Computed values

## α-quartz SiO2 [P3221], S on O's site
r2SCAN meta-GGA results
transition level ε(+1/0) measured from the VBM: 0.78 eV

## NdRh2Ge2 [I4/mmm], (103) surface, ending in Rh over Ge
r2SCAN meta-GGA results
outward relaxation of surface Rh atoms relative to the slab center: -0.37 angstrom

## V2MnIr3 [Cmmm]
r2SCAN meta-GGA results
Re(ε) at 633 nm: 8.0
Im(ε) at 633 nm: 41

## MgCoB [P4/nmm]
r2SCAN meta-GGA results
reflectance at 450 nm: 47 %
reflectance at 550 nm: 58 %
reflectance at 633 nm: 57 %
reflectance at 650 nm: 57 %

## CoMn2FeN4 [I-4]
r2SCAN meta-GGA results
net magnetization: 0.12 Bohr magnetons per atom

## Sc2I3Br [C2/m]
HSE06 hybrid DFT results
max. abs. magnetic moment per Sc atom (within atomic spheres): 0.58 μB

## CeMoO4Br [Pc]
r2SCAN+U results
K/μ: 2.26
longitudinal wave velocity: 4.56 km s⁻¹
transverse speed of sound: 2.41 km s⁻¹
Debye velocity: 2.69 km s⁻¹
T_Debye: 315 K
minimum lattice thermal conductivity κ_min: 0.81 W/m·K

## CsMg4PAs2 [P4/mmm]
r2SCAN meta-GGA results
Debye temperature derived from elastic moduli: 287.5 K

## Y2FeAu [P4/mmm], (001)-plane biaxial strain: -0.75%
DFT (PBEsol) results
remark: doubtful
net magnetization: 0.08 Bohr magnetons per atom

## Cu2Ge3O8 [C2/m]
r2SCAN+SOC results
orbital magnetic moment of copper with spins along [0.14 1 0.13]: 0.033 μB
orbital magnetic moment of copper with spins along [1 −0.43 0.92]: 0.034 μB

## La(CN2)Cl [P21/m]
strained cells' levels (r2SCAN, without spin-orbit coupling) results
electron DP constant: 1.9 eV

## C22H30O4S2Si2 [P-1]
r2SCAN+rVV10 shifted to the HSE06 gap results
refractive index at 589 nm for light polarized at 43° to b: 1.61
n(589 nm) at 13° from c: 1.71
refractive index at 589 nm for light polarized at 48° to b: 2.37

## Sr4P [Pm-3m]
r2SCAN+rVV10 results
number of electrons in occupied 3p states per P atom: 5.0
centroid of the occupied P 3p PDOS (E_F = 0): -2.27 eV

## dimagnesium silicate (Mg2SiO4) [P-3m1]
r2SCAN0 results
theoretical width of the largest electronic gap close to E_F: 7.869 eV
theoretical energy separation between the highest filled and lowest empty states: 7.869 eV
lab value: Mg2SiO4 (Pnma): optical gap = 8.4 eV (optical absorption and reflectivity)

## Ba8HfTi7O24 [I4mm], n-type conduction
r2SCAN+SOC results
(PF/τ)_max (300 K): 7.0 ×10¹⁰ W/(m K² s)
(PF/τ)_max (600 K): 13 ×10¹⁰ W/(m K² s)
(PF/τ)_max (900 K): 20 ×10¹⁰ W/(m K² s)

## LaTe(100) (Fm-3m)/IrO2(110) (P4_2/mnm) junction
r2SCAN+rVV10 results
interface separation energy: 3.48 J/m2
shortest nearest-neighbour distance across the interface: 2.40 angstrom
contact potential difference Φ(LaTe) − Φ(IrO2): -3.03 eV

## Sr2RhCu3Sn4 [P-4m2]
r2SCAN meta-GGA results
mean Bader basin volume V_Bader of Sr: 19.4 Å^3
mean Bader basin volume V_Bader of Rh: 23.5 Å^3
mean Bader basin volume V_Bader of Cu: 18.4 Å^3
mean Bader basin volume V_Bader of Sn: 26.2 Å^3

## β-trilithium arsenate
HSE06 hybrid DFT results
theoretical E_gap: 6.51 eV

## CoB4O7 [Cmcm]
HSE06 hybrid DFT results
max. abs. magnetic moment per Co atom (within atomic spheres): 2.62 μB

## FeGe4P4 [P1]
r2SCAN+SOC results
valence-band spin splitting: 8 meV
CB spin splitting: 0.00 meV
CB spin-splitting coefficient α: 0.06 eV Å

## Ta4Ni9Cu3 [Pmm2]
r2SCAN meta-GGA results
number of electrons in occupied 5d states per Ta atom: 4.2
centroid of the occupied Ta 5d PDOS (E_F = 0): -3.30 eV
number of electrons in occupied 3d states per Ni atom: 8.8
centroid of the occupied Ni 3d PDOS (E_F = 0): -2.35 eV
number of electrons in occupied 3d states per Cu atom: 9.6
centroid of the occupied Cu 3d PDOS (E_F = 0): -3.76 eV

## Sc3RhPd2 [P4/mmm]
r2SCAN meta-GGA results
modulus of elasticity in shear: 39.6 GPa
modulus of elasticity: 108 GPa
Poisson ratio: 0.36
calculated density: 7.16 g/cm3
inverse volume compressibility: 130 GPa
universal anisotropy index (5G_V/G_R + K_V/K_R − 6): 0.31

## NaMgF3 [Pnma], holes
r2SCAN+SOC results
remark: The holes are so heavy that they may hop rather than move in bands, which the calculation assumes
(PF/τ)_max (300 K): 16 ×10¹⁰ W/(m K² s)
(PF/τ)_max (600 K): 16 ×10¹⁰ W/(m K² s)
(PF/τ)_max (900 K): 16 ×10¹⁰ W/(m K² s)

## Na2OsBr6 [P2_1/c], 189Os Mössbauer spectrum
r2SCAN+rVV10 results
Os isomer shift relative to a ¹⁸⁹Ir source: 1.06 mm/s